According to SevenNet-l3i5 (machine-learned potential), KScRu2O6 (Imm2) has a lowest optical phonon at the zone centre (negative if imaginary) of -118.4 cm⁻¹.
At the HSE level, WC-type MoN (P-6m2) (+0.75% shear strain between [1-100] and [11-20]) shows a lowest optical phonon at the zone centre (negative if imaginary) of 515.4 cm⁻¹.
According to GGA-PBEsol, MgO2Zn (P-6m2) (+2.4% uniaxial strain along [1-100]) has a lowest optical phonon at the zone centre (negative if imaginary) of 195.4 cm⁻¹, a mean lattice thermal conductivity at 300 K of 25.32 W/(m K), a lattice thermal conductivity across the c axis at 300 K of 21.81 W/(m K), a lattice thermal conductivity along the c axis at 300 K of 32.35 W/(m K) and a mean lattice thermal conductivity at 300 K with a single isotope of each element of 26.21 W/(m K).
At the PET-OMAD-S (machine-learned potential) level, Al5As3InP3 (P3m1) (-3% biaxial strain in the (0001) plane, other dimensions held) shows a lowest optical phonon at the zone centre (negative if imaginary) of 30.92 cm⁻¹.
At the r²SCAN level, ZnInPS (R3m) shows a lowest optical phonon at the zone centre (negative if imaginary) of 60.42 cm⁻¹.
According to r²SCAN, C2PtU2 (I4/mmm) (remark: doubtful) has a lowest optical phonon at the zone centre (negative if imaginary) of 94.59 cm⁻¹.
At the GGA-PBEsol level, Cd2Mg3O6Zn (P3m1) shows a lowest optical phonon at the zone centre (negative if imaginary) of 32.78 cm⁻¹.
At the r²SCAN level, zinc-blende GaAs (F-43m) (+6.75% shear strain between [001] and [110]) shows a lowest optical phonon at the zone centre (negative if imaginary) of 253.5 cm⁻¹.
According to GGA-PBEsol, Co3Zn (P-6m2) has a lowest optical phonon at the zone centre (negative if imaginary) of 97.17 cm⁻¹.
At the GGA-PBEsol level, Sr4Ga6O12Te (I-43m) shows a lowest optical phonon at the zone centre (negative if imaginary) of -40.27 cm⁻¹, a mean electronic relative permittivity of 3.357, a long-wavelength refractive index (mean over directions) of 1.832 and a birefringence (extraordinary less ordinary index) of 0.000.
At the GGA-PBEsol level, anti-NiAs-type NNb (+1.6% uniaxial strain along [0001], other dimensions held) shows a lowest optical phonon at the zone centre (negative if imaginary) of 175.3 cm⁻¹, a resistivity from phonons at 300 K (in the basal plane) of 18.26 μΩ cm, a resistivity from phonons at 300 K (along c) of 14.54 μΩ cm, an electron-phonon coupling constant λ of 0.183 and an electrons' mean free path at 300 K of 14.82 nm. Measurements on unstrained NNb (Fm-3m) find an electron–phonon coupling constant of 0.906 (by McMillan's formula). Measurements on unstrained NNb (phase not stated) find a resistivity of 58 μΩ cm. Measurements on unstrained NNb (δ, cubic, B1 (rock-salt), Fm-3m) find a resistivity of 60 μΩ cm.
At the r²SCAN level, Al5AsN2P2 (R3m) shows a lowest optical phonon at the zone centre (negative if imaginary) of 61.70 cm⁻¹.